* spinel Cu2GeO4 (I4_1/amd, #141): PBEsol+U ε_inf 5.50, ionic dielectric constant ε_ion 5.60, refractive index (RI) 2.34, double refraction 0.415, sub-bandgap reflectance 0.162, electronic polarisability 10.6 Å³ per formula unit
* GaSi3C3N (Pm, #6): hybrid DFT (HSE06) ε_inf 6.09, refractive index (RI) 2.47, double refraction 0.053, sub-bandgap reflectance 0.179, electronic polarisability 12.6 Å³ per formula unit
* Zn4P6N12Se (I-43m): DFT (r2SCAN) ε_inf 4.30, ionic dielectric constant ε_ion 3.88, refractive index (RI) 2.07, double refraction 0.000, sub-bandgap reflectance 0.122, electronic polarisability 34.8 Å³ per formula unit
* Ag3PO4 (P-43n, #218): hybrid DFT (HSE06) ε_inf 3.68, refractive index (RI) 1.92, double refraction 0.000, sub-bandgap reflectance 0.099, electronic polarisability 12.3 Å³ per formula unit [measured: refractive index = 1.975 (powder, at 589 nm, grain immersion in index oils)]
* BaMgF4 (Cmc21): BLYP ε_inf 2.22
* SnSb2Se5 (P1): r2SCAN and r2SCAN+rVV10 ε_inf 6.94, ionic dielectric constant ε_ion 3.84, refractive index (RI) 2.63, double refraction 0.552, sub-bandgap reflectance 0.202, electronic polarisability 42.2 Å³ per formula unit
* KNO3 (R3m, #160): hybrid DFT (HSE06) ε_inf 2.14, refractive index (RI) 1.46, double refraction 0.197, sub-bandgap reflectance 0.035, electronic polarisability 4.96 Å³ per formula unit [measured: KNO3 (Pnma): refractive index = 1.335 (at 589 nm, lower of two listed indices); KNO3 (niter, Pnma): size of the birefringence = 0.172 (single crystal, at 589 nm)]
* KHAs2O6 (P2_1/c, #14): DFT (r2SCAN) ε_inf 2.73, ionic dielectric constant ε_ion 3.90, refractive index (RI) 1.65, double refraction 0.055, sub-bandgap reflectance 0.061, electronic polarisability 11.7 Å³ per formula unit
* kotoite-type Cd3(BO3)2: DFT (r2SCAN) ε_inf 3.51, ionic dielectric constant ε_ion 6.04, refractive index (RI) 1.87, double refraction 0.038, sub-bandgap reflectance 0.092, electronic polarisability 14.1 Å³ per formula unit
* CuAu-I ordered InGaAs2 (P-4m2, #115): hybrid DFT (HSE06) ε_inf 11.4, refractive index (RI) 3.38, double refraction 0.005, sub-bandgap reflectance 0.295, electronic polarisability 18.7 Å³ per formula unit
* Sr3Ga3TaSi2O14 (P321): r2SCAN+D3 ε_inf 3.23
* TaO2F (Cc, #9): hybrid DFT (HSE06) ε_inf 3.67, refractive index (RI) 1.92, double refraction 0.316, sub-bandgap reflectance 0.099, electronic polarisability 6.64 Å³ per formula unit
* Ba2Pt3O8 (C2/m, #12): DFT (r2SCAN) ε_inf 5.31, ionic dielectric constant ε_ion 4.66, refractive index (RI) 2.30, double refraction 0.431, sub-bandgap reflectance 0.156, electronic polarisability 28.1 Å³ per formula unit
* NiBSe3 (C2/m, #12): hybrid DFT (HSE06) ε_inf 15.8, refractive index (RI) 3.97, double refraction 1.580, sub-bandgap reflectance 0.357, electronic polarisability 17.9 Å³ per formula unit
* langasite-type La3Zn3Ge2SbO14: hybrid DFT (HSE06) ε_inf 3.52, refractive index (RI) 1.88, double refraction 0.014, sub-bandgap reflectance 0.093, electronic polarisability 34.3 Å³ per formula unit
* RbB3O5 (P212121): DFT (r2SCAN) ε_inf 2.34, ionic dielectric constant ε_ion 2.86, refractive index (RI) 1.53, double refraction 0.088, sub-bandgap reflectance 0.044, electronic polarisability 8.47 Å³ per formula unit
* La2NiCoO6 (R-3, #148): hybrid DFT (HSE06) ε_inf 8.01, refractive index (RI) 2.83, double refraction 0.020, sub-bandgap reflectance 0.228, electronic polarisability 19.2 Å³ per formula unit
* antifluorite Na2S (Fm-3m): hybrid DFT (HSE06) ε_inf 3.17, refractive index (RI) 1.78, double refraction 0.000, sub-bandgap reflectance 0.079, electronic polarisability 6.91 Å³ per formula unit
* YNiSb (F-43m): DFT (r2SCAN) ε_inf 16.7, ionic dielectric constant ε_ion 2.99, refractive index (RI) 4.08, double refraction 0.000, sub-bandgap reflectance 0.368, electronic polarisability 12.7 Å³ per formula unit
* CaNi3(CO3)4 (R32): hybrid DFT (HSE06) ε_inf 3.09, refractive index (RI) 1.76, double refraction 0.209, sub-bandgap reflectance 0.076, electronic polarisability 19.6 Å³ per formula unit
* orthorhombic La2TiO5: hybrid DFT (HSE06) ε_inf 3.94, lowest Γ-point optical vibrational wavenumber 56 cm^-1, frequency of the highest optical mode at the Γ point (LO–TO splitting included) 873 cm^-1
* Ba2CaWO6 (C2/m, #12): hybrid DFT (HSE06) ε_inf 3.97, refractive index (RI) 1.99, double refraction 0.006, sub-bandgap reflectance 0.110, electronic polarisability 17.6 Å³ per formula unit
* Bi4SeS5 (C2/m, #12): r2SCAN and r2SCAN+rVV10 ε_inf 15.3, refractive index (RI) 3.91, double refraction 0.799, sub-bandgap reflectance 0.351, electronic polarisability 55.4 Å³ per formula unit, highest LO frequency of the IR-active modes 287 cm^-1
* MnFeP4O12 (C2/c): r2SCAN+U and HSE06 ε_inf 2.62, ionic dielectric constant ε_ion 3.41, refractive index (RI) 1.62, double refraction 0.020, sub-bandgap reflectance 0.056, electronic polarisability 18.6 Å³ per formula unit